crystal & symmetry & case & experiment & theory & remark & result \\
\hline
Ni4AuIn & C2/m & at 2.5 GPa & - & DFT-r2SCAN & - & a 8.554 Å; cell length b 3.498 Å; c-axis lattice parameter 5.461 Å; density 11.71 g cm⁻³; mean NN distance 2.543 Å; shortest Au nearest-neighbour distance 2.616 Å \\
Sn3O4 & P21/c & Fe substituting for Sn (3-fold site), 1 in 12 & - & r2SCAN+rVV10 & - & a 8.026 Å; cell length b 4.841 Å; c-axis lattice parameter 5.783 Å; average of the 3 shortest interatomic distances from the doping site 1.888 Å; change in average atomic volume -0.945 % \\
Zr$_3$Pt$_5$ & No. 123 & Zr-site Y (14-fold site), 1 in 12 & - & DFT-r2SCAN & - & a 3.507 Å; c-axis lattice parameter 11.67 Å; average of the 14 shortest interatomic distances from the doping site 3.129 Å; change in average atomic volume 0.853 % \\
Mg2GeSe4 & Pnma & - & - & HSEsol & - & a 13.386 Å; cell length b 7.790 Å; c-axis lattice parameter 6.284 Å \\
WSbBi & No. 139 & +0.8% uniaxial strain along [001] & - & r2SCAN+rVV10 & - & a 3.238 Å; c-axis lattice parameter 29.56 Å; density 11.03 g cm⁻³; mean NN distance 2.879 Å; shortest Sb nearest-neighbour distance 2.942 Å; maximum first-shell bond length around antimony 3.238 Å \\
Sb (elemental antimony) & No. 141 & - & - & DFT-r2SCAN & doubtful: the k-mesh, or the interpolation on it, may be too coarse & a 6.020 Å; c-axis lattice parameter 3.217 Å \\
FeTi$_2$O$_5$ (ferrous dititanate) & No. 63 & - & a = 3.756, b = 9.812, c = 10.093 Å (diffraction, on the paper's own axes) & DFT-HSE06 & - & a 3.720 Å; cell length b 9.770 Å; c-axis lattice parameter 10.10 Å; density 4.190 g cm⁻³; mean NN distance 1.882 Å; minimum interatomic distance 1.802 Å \\
MgB4 & Pnma & Ni substituting for B (4-fold site), 1 in 32 & - & DFT-r2SCAN & - & a 5.643 Å; cell length b 4.362 Å; c-axis lattice parameter 7.434 Å; average of the 4 shortest interatomic distances from the doping site 1.934 Å; change in average atomic volume 2.970 % \\